Formula	Symmetry	System	Theory	Remark	Result	lab value
AgI2 (silver iodide)	R-3m, #166	-	DFT-PBE	-	density 4.56 g/cm3; E_hull (compound itself excluded from the hull) 59 meV atom⁻¹; cohesive energy 1.84 eV atom⁻¹	-
CaMnIrO6 (calcium manganese iridium oxide)	Fdd2, #43	-	the learned potential PET-OMATPES, at its own relaxed structure and not DFT's	-	V_0 (MLIP-relaxed structure) 12.34 Å^3/atom; formation energy from a machine learning potential at its own optimized geometries -1.724 eV atom⁻¹; ML-potential decomposition energy (negative if stable, all structures relaxed with the same potential) 40 meV atom⁻¹	-
Sc-Mg compound ScMg	P-6m2, #187	-	DFT-PBE	-	density 2.39 g/cm3; cohesive energy 2.73 eV atom⁻¹; N(E_F) 1.83 per eV per atom	-
BeZnS2 (beryllium zinc sulfide)	P3m1, #156	[0001] axis strained uniaxially by +2%	DFT-PBEsol	-	directionally averaged hole effective mass (harmonic mean) 0.533 m0; strain energy per atom 3.338 meV atom⁻¹; uniaxial stress σ (positive in tension) 3.337 GPa	-
molybdenum phosphide	P-6m2, #187	under an applied pressure of 6 GPa	PET-OMAD-S (machine-learned potential)	-	atomic volume 13.7 Å^3/atom	MoP (P-6m2) at ambient pressure: volume = 14.35 Å³/atom (diffraction)
magnesium diboride	I4_1/amd, #141	-	DFT-r2SCAN	-	incompressibility 160 GPa	MgB2 (P6/mmm): bulk modulus = 147.2 GPa
B2 CoAl	Pm-3m	+1.6% biaxial strain in the (001) plane	DFT-PBEsol	-	electronic density of states near the Fermi level (within about 0.2 eV) 0.458 states/eV per atom; Fermi-surface average of v_F 3.078 10⁵ m/s; free-carrier plasma energy averaged over all directions 3.999 eV; in-plane Drude plasma frequency 4.068 eV; ħω_p,c 3.856 eV; product of resistivity and electron mean free path, averaged over directions 16.53 10⁻¹⁶ Ω m²	-
ZrWAlC (zirconium tungsten aluminum carbide)	P6_3mc, #186	-	MACE-MPA-0 (machine-learned potential)	-	lowest zone-centre optic mode frequency (negative when imaginary) 55.61 cm-1	-
KAs4O6N3	P6/mmm, #191	-	DFT-HSE06	-	calculated E_g (direct) 4.46 eV	-
BaLa2O4 (barium lanthanum oxide)	Pnma, #62	-	DFT-HSE06	without LO-TO splitting	ω_max(Γ) 547 cm-1	-
SrCd3O4 (strontium cadmium oxide)	Cmmm, #65	-	DFT-r2SCAN	-	density 7.28 g/cm3; E_hull (compound itself excluded from the hull) 22 meV atom⁻¹; cohesive energy 3.71 eV atom⁻¹	-
LiBeN	P213	-	DFT-r2SCAN	-	density 2.16 g/cm3; E_hull (compound itself excluded from the hull) 46 meV atom⁻¹; cohesive energy 4.34 eV atom⁻¹	-